DFT results

HSE06 hybrid DFT run on NaBi3O2(AsO4)2 in P1 finished: calculated least direct gap = 4.04 eV, calculated band gap with spin-orbit coupling = 3.61 eV, calculated least direct gap with spin-orbit coupling = 3.62 eV
HSE06 hybrid DFT run on ordered In0.5Ga0.5N in I-42d finished: calculated least direct gap = 1.53 eV; vs observed: In0.5Ga0.5N (alloy, wurtzite, P63mc): band gap 1.75 eV (film, 295 K, optical absorption)
HSE06 hybrid DFT run on Mg2ScO2(BO3) in Pbam finished: calculated least direct gap = 6.61 eV, calculated band gap with spin-orbit coupling = 6.61 eV
HSE06 hybrid DFT run on ordered Cd0.75Zn0.25F2 in Pm-3m finished: calculated least direct gap = 5.37 eV, calculated band gap with spin-orbit coupling = 5.24 eV